DFT results

According to r2SCAN+DMFT at 600 K with a fixed double counting, paramagnetic, C49 TiSi2 has a paramagnetic DMFT band gap of 0.0 eV, a DMFT mass enhancement of 1.10, a DMFT Sommerfeld coefficient Cel/T per formula unit of 1.7 mJ/(mol K²), a max. local √⟨m_z²⟩ (DMFT) of 1.62 μ_B and a max. long-lived local moment mz (DMFT, PM phase) of 0.10 μ_B. In experiments on TiSi2 (Cmcm), the band gap is 0 eV (C49, metallic, no gap). In experiments on TiSi2 (face-centred orthorhombic, Fddd), the Sommerfeld coefficient is 3.36 mJ/(mol K²) (single crystal, low-temperature heat capacity). According to r2SCAN, harmonic, CsRbBi2 [#19] has a ratio of upper to lower edge energy of the lowest-energy phonon gap with the r2SCAN meta-GGA (taken as 1 if gapless) of 1.15, a zero-point energy (r2SCAN) of 10.8 meV atom⁻¹ and a DFT (r2SCAN) vibrational entropy at T = 298 K of 240.4 J/(mol K). According to PBEsol+DMFT, Ru2NiSn [#123] has a Sommerfeld parameter γ of 9.116 mJ/(mol K²). At the r2SCAN+rVV10 level, Cs3LiHg2Cl9 [#164] shows a formation energy relative to the convex hull of 24 meV atom⁻¹, a cohesive energy per atom of 2.75 eV/atom, a density of states at the Fermi energy of 0.54 per eV per atom, a bare linear specific-heat coefficient γb of 19.1 mJ/(mol K²), a D_calc of 4.51 g/cc and a formation energy with SOC of -1.596 eV/atom. At the PBEsol+DMFT level, hexagonal Ti3Sn shows a Sommerfeld parameter γ of 14.956 mJ/(mol K²). According to r²SCAN, Ti4SnC2P [P-6m2] has a formation energy relative to the convex hull of 22 meV atom⁻¹, a cohesive energy per atom of 6.05 eV/atom, a density of states at the Fermi energy of 0.29 per eV per atom, a bare linear specific-heat coefficient γb of 5.52 mJ/(mol K²), a D_calc of 5.51 g/cc and a formation energy with SOC of -0.976 eV/atom. At the r²SCAN level, LaRhSi2 [Cmcm] shows a heat capacity at constant volume (50 K) of 26.0 J/(mol K), a heat capacity at constant volume (100 K) of 56.8 J/(mol K), a heat capacity at constant volume (200 K) of 83.6 J/(mol K), a heat capacity at constant volume (298 K) of 92.0 J/(mol K), a heat capacity at constant volume (600 K) of 97.6 J/(mol K) and a heat capacity at constant volume (1000 K) of 99.2 J/(mol K). At the GGA-PBEsol level, ZrO2 [#137] (at 15 GPa) shows a 298.15 K entropy of 47.82 J/(mol K). Experiment gives ZrO2 (phase not stated) at ambient pressure a standard entropy of 50.36 J/(mol K) (298 K). According to PBEsol+DMFT, the (110) surface plane of TaNb2Al [#123] (9.5 Å film) has a Sommerfeld parameter γ of 8.208 mJ/(mol K²). According to r2SCAN+rVV10, K5ZnO2Te [#123] has a formation energy relative to the convex hull of 22 meV atom⁻¹, a cohesive energy per atom of 2.85 eV/atom, a density of states at the Fermi energy of 0.10 per eV per atom, a bare linear specific-heat coefficient γb of 1.98 mJ/(mol K²), a D_calc of 2.67 g/cc and a formation energy with SOC of -1.237 eV/atom. At the r²SCAN level, Cu3Ag5 [#99] shows a formation energy relative to the convex hull of 71 meV atom⁻¹, a cohesive energy per atom of 3.18 eV/atom, a density of states at the Fermi energy of 0.27 per eV per atom, a bare linear specific-heat coefficient γb of 5.12 mJ/(mol K²) and a D_calc of 10.03 g/cc. According to PBEsol+DMFT, Ti2NbCN2 [I4mm] has a Sommerfeld parameter γ of 5.106 mJ/(mol K²). At the r²SCAN level, IrPd12Pt3 [#123] shows a formation energy relative to the convex hull of 42 meV atom⁻¹, a cohesive energy per atom of 4.56 eV/atom, a density of states at the Fermi energy of 1.52 per eV per atom, a bare linear specific-heat coefficient γb of 57.3 mJ/(mol K²), a D_calc of 14.3 g/cc and a formation energy with SOC of 0.011 eV/atom. According to r2SCAN, harmonic, Ga2Al4O9 [P-3c1] has a ratio of upper to lower edge energy of the lowest-energy phonon gap with the r2SCAN meta-GGA (taken as 1 if gapless) of 1, a zero-point energy (r2SCAN) of 85.9 meV atom⁻¹ and a DFT (r2SCAN) vibrational entropy at T = 298 K of 183 J/(mol K). According to r²SCAN, Fe2Co [#12] has a formation energy relative to the convex hull of 34 meV atom⁻¹, a cohesive energy per atom of 4.82 eV/atom, a density of states at the Fermi energy of 0.35 per eV per atom, a bare linear specific-heat coefficient γb of 2.49 mJ/(mol K²) and a D_calc of 8.24 g/cc. At the PBEsol+DMFT level, ScIrRuB2 [I-4m2] shows a Sommerfeld parameter γ of 4.020 mJ/(mol K²). At the r²SCAN level, HfZr2Ni2Pd2As4 [#6] shows a formation energy relative to the convex hull of 13 meV atom⁻¹, a cohesive energy per atom of 5.13 eV/atom, a density of states at the Fermi energy of 0.13 per eV per atom, a bare linear specific-heat coefficient γb of 3.3 mJ/(mol K²), a D_calc of 8.74 g/cc and a formation energy with SOC of -0.877 eV/atom. According to PBEsol+DMFT, MnP [#63] has a Sommerfeld parameter γ of 4.626 mJ/(mol K²). Experimentally, MnP (Pnma) has a Sommerfeld coefficient of 8.3 mJ/(mol K²) (roughly). At the PBEsol+DMFT level, NbNi2Al3 [#123] shows a Sommerfeld parameter γ of 5.670 mJ/(mol K²). At the PBEsol+DMFT level, RuI3 [#193] (+4.5% shear strain between [0001] and [1-100]) shows a Sommerfeld parameter γ of 14.768 mJ/(mol K²). According to PBEsol+DMFT, the (110) surface plane of Sc3RuPt2 [#123] (9.3 Å film) has a Sommerfeld parameter γ of 6.264 mJ/(mol K²). At the r²SCAN level, ZrNbAlC [#186] shows a formation energy relative to the convex hull of 47 meV atom⁻¹, a cohesive energy per atom of 6.50 eV/atom, a density of states at the Fermi energy of 0.31 per eV per atom, a bare linear specific-heat coefficient γb of 2.96 mJ/(mol K²) and a D_calc of 5.86 g/cc. At the PBEsol+DMFT level, VPd3 [P63/mmc] shows a Sommerfeld parameter γ of 27.704 mJ/(mol K²). According to r²SCAN, Pd7GaAs2 [#139] has a formation energy relative to the convex hull of 31 meV atom⁻¹, a cohesive energy per atom of 4.16 eV/atom, a density of states at the Fermi energy of 0.29 per eV per atom, a bare linear specific-heat coefficient γb of 6.9 mJ/(mol K²) and a D_calc of 10.09 g/cc. According to r²SCAN, Fe2Pd3Cu3 [Immm] has a formation energy relative to the convex hull of 62 meV atom⁻¹, a cohesive energy per atom of 4.23 eV/atom, a density of states at the Fermi energy of 0.51 per eV per atom, a bare linear specific-heat coefficient γb of 9.68 mJ/(mol K²) and a D_calc of 9.90 g/cc. At the r²SCAN level, La2Zn2Ga [#12] shows a formation energy relative to the convex hull of 34 meV atom⁻¹, a cohesive energy per atom of 3.21 eV/atom, a density of states at the Fermi energy of 0.56 per eV per atom, a bare linear specific-heat coefficient γb of 6.60 mJ/(mol K²) and a D_calc of 6.49 g/cc. According to r²SCAN, EuCuSb [P63/mmc] has a heat capacity at constant volume (50 K) of 37.8 J/(mol K), a heat capacity at constant volume (100 K) of 60.3 J/(mol K), a heat capacity at constant volume (200 K) of 70.5 J/(mol K), a heat capacity at constant volume (298 K) of 72.9 J/(mol K), a heat capacity at constant volume (600 K) of 74.4 J/(mol K) and a heat capacity at constant volume (1000 K) of 74.7 J/(mol K). According to r²SCAN, Ca2Fe3B5 [C2] has a formation energy relative to the convex hull of 130 meV atom⁻¹, a cohesive energy per atom of 5.09 eV/atom, a density of states at the Fermi energy of 0.22 per eV per atom, a bare linear specific-heat coefficient γb of 5.1 mJ/(mol K²) and a D_calc of 4.15 g/cc. According to r2SCAN+rVV10, BaPtBi3 [#31] has a formation energy relative to the convex hull of 76 meV atom⁻¹, a cohesive energy per atom of 3.75 eV/atom, a density of states at the Fermi energy of 0.45 per eV per atom, a bare linear specific-heat coefficient γb of 5.25 mJ/(mol K²), a D_calc of 10.34 g/cc and a formation energy with SOC of -0.517 eV/atom. At the r²SCAN level, Mg4RhPt3 [#123] shows a formation energy relative to the convex hull of 24 meV atom⁻¹, a cohesive energy per atom of 4.47 eV/atom, a density of states at the Fermi energy of 0.28 per eV per atom, a bare linear specific-heat coefficient γb of 5.36 mJ/(mol K²), a D_calc of 10.73 g/cc and a formation energy with SOC of -0.772 eV/atom. At the r²SCAN level, YMg14Fe [Amm2] shows a formation energy relative to the convex hull of 95 meV atom⁻¹, a cohesive energy per atom of 1.98 eV/atom, a density of states at the Fermi energy of 0.47 per eV per atom, a bare linear specific-heat coefficient γb of 17.8 mJ/(mol K²) and a D_calc of 2.23 g/cc. At the r²SCAN level, Sc2ZnIn [#225] shows a formation energy relative to the convex hull of 23 meV atom⁻¹, a cohesive energy per atom of 3.44 eV/atom, a density of states at the Fermi energy of 0.76 per eV per atom, a bare linear specific-heat coefficient γb of 7.16 mJ/(mol K²) and a D_calc of 5.48 g/cc.